DFT results

When Ag5Te3 (I4/mcm) is calculated with r2SCAN+rVV10, the cell volume per atom is 24.4 Å^3/atom.
We ran r2SCAN+D3(BJ) on magnesium metagermanate (P21/m) (remark: without LO-TO splitting) and found that its ω_max(Γ) is 878 cm⁻¹. When MgGeO3 (R-3) is measured, the highest zone-centre phonon is 719 cm⁻¹ (powder, 293 K, Raman spectroscopy).
When Bi4O13Si3Sr (P63) (temperature: 300) is calculated with Boltzmann equation in r2SCAN, the direction-averaged lattice contribution to the thermal conductivity at 300 K from Boltzmann transport theory at the r2SCAN level is 0.93 W m-1 K-1, the 300 K lattice thermal conductivity (LTC) in the lowest-κ direction from r2SCAN Boltzmann transport calculations is 0.81 W m-1 K-1, the r2SCAN Boltzmann-transport lattice thermal conductivity anisotropy (highest/lowest direction) at 300 K is 1.24, the r2SCAN average phonon linewidth-to-frequency ratio at 300 K is 7.7 % and the relative coherence contribution to the lattice thermal conductivity at 300 K (r2SCAN) is 67 %.
When Bi3NiSr (Pmn21) is calculated with r2SCAN+rVV10, the plasma frequency is 3.59 eV, the root mean square (RMS) electron velocity on the Fermi surface is 5.11 ×10⁵ m/s, the ρ0λ product is 21.5 ×10⁻¹⁶ Ω m², the min. plasma freq. is 3.32 eV, the maximum plasma energy ħω_p is 3.80 eV and the ρ × λ (best axis) is 18.7 ×10⁻¹⁶ Ω m².
When gadolinium scandium oxide (Pnma) (-1% uniaxial strain along [001]) is calculated with HSE, the magnetization M is 1.40 Bohr magnetons per atom.
We ran r²SCAN on Ta27W1.4O71.6 glass (remark: a learned potential made the glass) and found that its static relative permittivity εr is 20.143.
When B2Na2O6Pt (R-3) is calculated with r²SCAN, the EFG Vzz (Na) is -0.53 ×10²¹ V/m², the EFG asymmetry (Na) is 0.00, the unsigned quadrupole coupling constant (QCC) of Na is 1.32 MHz, the highest Na NQR frequency is 0.661 MHz, the EFG Vzz (B) is 2.79 ×10²¹ V/m² and the EFG asymmetry (B) is 0.00.
When MnNi6Al5 (Cmmm) is calculated with r²SCAN, the elastic constant C44 is 135 GPa, the elastic constant C55 is 134 GPa and the elastic constant C66 is 26.8 GPa.